Computed values

1. Se4Sr2Zr in No. 55: r²SCAN + SOC r²SCAN energy gap with spin-orbit interaction 1.15 eV
2. Br2NbS2 in No. 2: HSE06+D3(BJ) computed Eg (direct) 2.457 eV
3. CeTe6Y in No. 38: hybrid DFT (HSE06) computed band gap Eg 0.00 eV
4. C16H16O2S in No. 2: r²SCAN+rVV10 computed band gap Eg 2.69 eV
5. Li2ZnSi in P63/mmc: DFT (r2SCAN) total magnetic moment per atom 0.00 μB/atom
6. LaMoO4 in No. 88: hybrid DFT (HSE06) computed direct gap Eg^dir 1.80 eV, computed band gap in the presence of spin-orbit coupling 1.69 eV
7. GaS in C2/m, at 300 K: r²SCAN+rVV10 κph ∥ a 4.5 W/mK, κ_lat (b axis) 24 W/mK, LTC along the c-axis 5.8 W/mK; vs experiment: GaS (P63/mmc): thermal conductivity 10 W/(m K) (single crystal, in the basal plane, 295 K, steady-state heat flow)
8. MgO2 in Pa-3: DFT (r2SCAN) average electron effective mass 2.80 m_0
9. C3La3Mo in No. 63: DFT (r2SCAN) La 5d PDOS at EF (states/eV/La atom) 0.39, La 4f PDOS at EF (states/eV/La atom) 0.034, Mo 4d PDOS at EF (states/eV/Mo atom) 0.29, C 2p PDOS at EF (states/eV/C atom) 0.081
10. cristobalite-type boron arsenate: DFT (r2SCAN) average electron effective mass 0.67 m_0
11. Li2H4O2BrI in Pmm2, +0.5% uniaxial strain along [001]: DFT-LDA (remark: without LO-TO splitting) maximum zone-center phonon frequency (no LO-TO splitting) 3312 cm-1
12. CeI6Rb2 in No. 14: r²SCAN+rVV10 V/N 44.6 Å³/atom
13. Ir3Ge7-type molybdenum antimonide: r²SCANh unit cell dimension a 9.582 Å; vs experiment: a = 9.551 Å (cubic Ir3Ge7-type, powder X-ray diffraction)
14. SmCoGe in Pnma: DFT (r2SCAN) stiffness matrix element C11 152 GPa, stiffness matrix element C12 37.7 GPa, stiffness matrix element C13 49.4 GPa, stiffness matrix element C22 169 GPa, stiffness matrix element C23 44.4 GPa, stiffness matrix element C33 67.5 GPa
15. NbO (niobium monoxide) in No. 221, (100) facet, outermost layer NbO2, subsurface Nb2O: DFT (r2SCAN) workfunction 3.03 eV
16. Br4I2Na2Pt in No. 2: rVV10 B0 18 GPa
17. Mg2P2Sr in No. 164, (11-20) facet, t_film = 12.8 Å: mBEEF computed Eg (direct) 2.278 eV
18. 3C-SiC in F-43m, Au substituting for Si, 1 in 27: r²SCAN+D3(BJ) computed ε(lowest unoccupied) − ε(highest occupied) 0.000 eV
19. Mo2PdRh in No. 123: DFT (r2SCAN) mean Mo Bader volume 13.8 Å^3, mean Rh Bader volume 15.3 Å^3, mean Pd Bader volume 16.0 Å^3
20. CuGe2PtSr in No. 119: DFT (r2SCAN) N(EF) 0.45 per eV per atom
21. AgCuS (silver copper sulfide) in No. 63: HSE06 + SOC Seebeck coefficient Sa of the undoped material at 600 K 380 uV/K, Seebeck coefficient Sa of the undoped material at 900 K 96 uV/K, thermopower S (undoped, c direction, 600 K) -775 uV/K, thermopower S (undoped, c direction, 900 K) -614 uV/K
22. GeTaY in No. 129: DFT-LDA (remark: doubtful: it includes the strain energy of another functional's geometry) ΔHf -0.64 eV/atom
23. amorphous As46Ge21Se33: r²SCAN+rVV10 (remark: a learned potential made the glass; this method failed its lab check; its conductivities tend to be low) harmonic (Allen-Feldman) thermal conductivity at 600 K 0.159 W/mK
24. GaNTa3 in No. 63: DFT (r2SCAN) EFG tensor eigenvalue Vzz for Ga -3.29 ×10²¹ V/m², asymmetry parameter of the electric field gradient at Ga 0.36, magnitude of the Ga quadrupole coupling constant 13.6 MHz, highest nuclear quadrupole resonance frequency of gallium 6.95 MHz, EFG tensor eigenvalue Vzz for N -2.05 ×10²¹ V/m², asymmetry parameter of the electric field gradient at N 0.77
25. Au5Y2Zn3 in No. 36: DFT (r2SCAN) N(EF) including spin-orbit coupling 0.41 per eV per atom
26. Ruddlesden-Popper F7K3Mn2: r²SCAN+U Néel temperature 56 K, magnetic transition temperature (MFA) 106 K, Curie–Weiss temperature -113 K, spin-wave bandwidth 11 meV, max. magnon speed 4.5 km s⁻¹; vs experiment: Néel temperature 58 K
27. CoSc8Zn3 in No. 186: DFT (r2SCAN) R at λ = 450 nm 51 %, R at λ = 550 nm 49 %, R at λ = 633 nm 53 %, R at λ = 650 nm 53 %
28. CuNb2O6 (copper niobate) in No. 5: r²SCAN+U shortest Nb–O distance 1.84 Å, shortest Cu–O distance 1.95 Å
29. Ge2Na3PaSe6 in No. 12: r²SCAN + SOC spin splitting ΔEVB 0.00 meV, coefficient α of the SOC-induced valence-band spin splitting 0.00 eV Å, energy separation of the spin-split conduction bands 0.00 meV, CB spin-splitting coefficient α 0.00 eV Å
30. NiO10Te2V2 in No. 2, (101) facet, outermost layer half a plane of Te, subsurface O, from the bulk band edges: r²SCAN+U surface IP 6.91 eV
31. Ta5NbIr2 in P-4m2: DFT (r2SCAN) L* value 83, color coordinate a* 1, b* (CIELAB color) -3, chroma in the CIE L*a*b* colour space 3
32. NdRhO3 (001) on a LaSF (001) substrate: r²SCAN+rVV10 ideal work of separation 1.21 J m⁻², shortest interatomic distance across the interface 2.22 Å, interface dipole potential -0.99 eV